First-principles data

According to r²SCAN+rVV10, beta-Cu2HgI4 has a shear modulus of 9.7 GPa, a Young's modulus of 25.7 GPa, a Poisson ratio of 0.33, a density of 6.18 g/cm³, a hydrostatic bulk modulus of 24.2 GPa and a universal anisotropy index of 1.1. Experimentally, it has a density of 6.116 g/cm³ (tetragonal (red)).
At the r²SCAN level, MgIn4Ga in C2/m shows a shear modulus of 7.5 GPa, a Young's modulus of 21.2 GPa, a Poisson ratio of 0.42, a density of 6.45 g/cm³, a hydrostatic bulk modulus of 45.5 GPa and a universal anisotropy index of 0.80.
According to r²SCAN, Au3InO6 in C2/m has a shear modulus of 37 GPa and a Young's modulus of 100 GPa.
At the r²SCAN level, Ca2Pd6P3 in P-62m shows a shear modulus of 43.7 GPa, a Young's modulus of 117 GPa, a Poisson ratio of 0.34, a density of 7.12 g/cm³, a hydrostatic bulk modulus of 121 GPa and a universal anisotropy index of 0.02.
According to r²SCAN, Y2AsS in Pnma has a shear modulus of 49 GPa and a Young's modulus of 123 GPa.
According to r²SCAN, BaMg5Au2 in Immm has a shear modulus of 20.1 GPa, a Young's modulus of 52.2 GPa, a Poisson ratio of 0.30, a density of 5.46 g/cm³, a hydrostatic bulk modulus of 43.0 GPa and a universal anisotropy index of 0.47.
According to r²SCAN, La4InO3 in P63/mmc has a shear modulus of 40 GPa and a Young's modulus of 104 GPa.
According to r²SCAN, La3RhPd2In3 in P-62m has a shear modulus of 22.9 GPa, a Young's modulus of 62.9 GPa, a Poisson ratio of 0.37, a density of 8.30 g/cm³, a hydrostatic bulk modulus of 82.4 GPa and a universal anisotropy index of 1.5.
At the r²SCAN+U level, Sc3VO6 in R-3 shows a shear modulus of 82 GPa and a Young's modulus of 216 GPa.
At the r²SCAN+rVV10 level, La3CBi in Pm-3m shows a shear modulus of 41.3 GPa, a Young's modulus of 103 GPa, a Poisson ratio of 0.24, a density of 7.53 g/cm³, a hydrostatic bulk modulus of 66.8 GPa and a universal anisotropy index of 0.20.
At the r²SCAN level, TlNi3ScHf3Te8 in Pm shows a shear modulus of 13 GPa and a Young's modulus of 32 GPa.
At the r²SCAN level, rocksalt InP shows a shear modulus of 42.2 GPa, a Young's modulus of 109 GPa, a Poisson ratio of 0.29, a density of 5.84 g/cm³, a hydrostatic bulk modulus of 85.1 GPa and a universal anisotropy index of 0.38. In experiments on it, the bulk modulus is 130 GPa (NaCl, high-pressure phase, extrapolated to zero pressure, ADXD). In experiments on InP (F-43m), the shear modulus is 34 GPa, the Young's modulus is 89 GPa and the Poisson's ratio is 0.292 (isotropic average of measured elastic constants). In experiments on InP (cubic -43m, F-43m), the density is 4787 kg/m³, or 4.787 g/cm³.
According to r²SCAN, SrO in P63/mmc has a shear modulus of 48.9 GPa, a Young's modulus of 124 GPa, a Poisson ratio of 0.27, a density of 5.09 g/cm³, a hydrostatic bulk modulus of 89.8 GPa and a universal anisotropy index of 0.65. As measured, SrO (Fm-3m) has a shear modulus of 60.7 GPa (240 K, Hill average of single-crystal elastic constants), a Poisson's ratio of 0.21 and a bulk modulus of 88 GPa (ultrasonics). As measured, SrO (cubic, Fm-3m) has a Young's modulus of 143 GPa (293 K, polycrystal average from single-crystal data) and a density of 4.99 g/cm³ (single crystal, 300 K).
According to r²SCAN, RuIr2 in P-3m1 has a shear modulus of 242 GPa, a Young's modulus of 595 GPa, a Poisson ratio of 0.23, a density of 19.2 g/cm³, a hydrostatic bulk modulus of 365 GPa and a universal anisotropy index of 0.22.
According to r²SCAN, HfZn2Al3 in Cmmm has a shear modulus of 68.3 GPa, a Young's modulus of 168 GPa, a Poisson ratio of 0.23, a density of 6.74 g/cm³, a hydrostatic bulk modulus of 105 GPa and a universal anisotropy index of 0.27.
At the r²SCAN level, CeHf7O16 in P1 shows a shear modulus of 105 GPa and a Young's modulus of 270 GPa.